LiZrS2 [R-3m]
functional: r²SCAN+rVV10
net magnetic moment μ: 0.0 μB/atom

AgInTe2 [I-42d]
functional: PET-OMAD-S (machine-learned potential)
stiffness matrix element C44: 22.17 GPa
max. Γ phonon freq. (computed cell): 165.7 1/cm
isotropic Poisson ratio (VRH): 0.323
longitudinal acoustic velocity (polycrystalline average): 3.207 km s⁻¹
transverse wave speed cT in a polycrystalline solid: 1.639 km s⁻¹
Debye temperature derived from elastic moduli: 170.1 K
experimental value: longitudinal speed of sound 3.159 km/s (diamond-like, ceramic, ultrasonic resonance interference), transverse speed of sound 1.516 km/s (diamond-like, ceramic, ultrasonic resonance interference), Debye temperature 156 K (chalcopyrite, calorimetric, 0 K value, low-temperature specific heat)

phosphorus-doped CdTe with a dopant concentration of 10^19.5 cm⁻³, grown at 800 °C and anion share 0.2
functional: r²SCAN
log₁₀(p/cm⁻³): 19.50
acceptor energy level: 0.0498 eV
log₁₀(compensating charge density/cm⁻³): 17.13
chemical potential excess over saturation: -0.0388 eV

BeHgS2 [P-4m2]
functional: DFT (PBEsol)
remark: doubtful
⟨ε∞⟩: 7.741
mean κ_lat (T = 300 K): 4.881 W/(m·K)
κL perpendicular to c at room temperature: 6.180 W/(m·K)
c-axis phonon thermal conductivity κph at room temperature: 2.283 W/(m·K)
average κL at room temperature (isotopically pure): 4.917 W/(m·K)
long-wavelength index of refraction (isotropic average): 2.782

ZrNi5 [P6/mmm]
functional: r2SCAN meta-GGA
net magnetic moment μ: 0.3 μB/atom

Cd3I4Cl2 [Pmmn]
functional: r²SCAN+rVV10
static k value: 10

EuNbN2 [R-3m]
functional: r2SCAN meta-GGA
theoretical density: 8.84 g/cm^3
energy relative to competing phases: 6 meV per atom
cohesive energy Ec: 5.89 eV/atom
DOS at the Fermi level: 0.50 per eV per atom

pyrite-type platinum diantimonide
functional: DFT (PBEsol)
K0: 121 GPa